ScV2O6 [#30]
functional: r2SCAN+U
shear modulus: 74 GPa
E-modulus: 194 GPa

AlRhO3 [#194]
functional: r²SCAN
αe: 1.26
polaron binding energy E_pol (electron): 106 meV
electron polaron mass: 1.8 mₑ
Fröhlich coupling constant α for holes: 3.33
mean longitudinal optical phonon energy: 83 meV

BaCuAs2O7 [P21/c]
functional: r²SCAN
elastic modulus c44: 39.3 GPa
elastic modulus c55: 36.7 GPa
elastic modulus c66: 35.4 GPa
elastic modulus c15: -14.4 GPa
elastic modulus c25: -5.1 GPa
elastic modulus c35: -2.7 GPa

ordered K1.5Na0.5N2I [#8]
functional: GGA-PBEsol
minimum optical phonon frequency ω_min at the Γ point (imaginary modes negative): 32.83 1/cm

monolayer SnSe on RhTe2
functional: r2SCAN+rVV10
energy per unit area to separate the interface into unrelaxed slabs: 0.422 J/m²
interfacial spacing: 3.177 Å
work function Φ of the contact: 5.187 eV
vacuum level change (sheet-covered minus bare surface): -0.529 eV

Ba3CrS5 [#193]
functional: r²SCAN
N_5d(EF) of Ba in states/(eV·Ba atom): 0.014
N_3d(EF) of Cr in states/(eV·Cr atom): 0.007
N_3p(EF) of S in states/(eV·S atom): 0.10

TiTa4N6 [#182], (21-30) face
functional: r²SCAN
E_surf: 2.58 J/m²

Cs3HgBr5 [#62], (011) face, Br termination above Br and Hg
functional: r2SCAN+rVV10
directionally averaged tensile surface stress: 0.1 N/m

β-Mg2V2O7, interstitial vanadium, growth conditions most conducive to defect formation
functional: r2SCAN with HSE06 band edges
remark: further charges may be stable
defect formation energy of the +5 charge state for EF at the valence band edge: -8.33 eV
defect formation energy of the +3 charge state for EF at the valence band edge: -5.58 eV
defect formation energy of the +2 charge state for EF at the valence band edge: -3.46 eV
defect formation energy of the 0 charge state for EF at the valence band edge: 2.82 eV

Ta3Mo5 [#5]
functional: EAM (force field)
bulk modulus B0: 236 GPa

Li4CrSnO6 [#5]
functional: r2SCAN+U
magnitude of the spin contribution to the chromium magnetic moment in the presence of SOC: 1.69 Bohr magnetons
total spin magnetization with SOC: 2.00 μB per formula unit

ordered Al0.5In0.5AgO2 [#164]
functional: SCAN
remark: doubtful: it includes the strain energy of another functional's geometry
ΔHf: -1.66 eV atom⁻¹

Cs2InSb [Amm2]
functional: SCAN+rVV10
ΔHf: -0.44 eV atom⁻¹

Sc4YAlN6 [#38]
functional: GGA-PBEsol
minimum optical phonon frequency ω_min at the Γ point (imaginary modes negative): -154.1 1/cm

zinc-blende CuI
functional: RPBE
bulk modulus B0: 31 GPa
experiment: bulk modulus = 36.6 GPa (powder, high-pressure neutron diffraction)

Fe0.78Nb0.09P0.13 glass
functional: r²SCAN
remark: a learned potential made the glass; some cells are partly ordered
harmonic specific heat at 500 K: 0.431 J/(g K)
harmonic specific heat at 600 K: 0.435 J/(g K)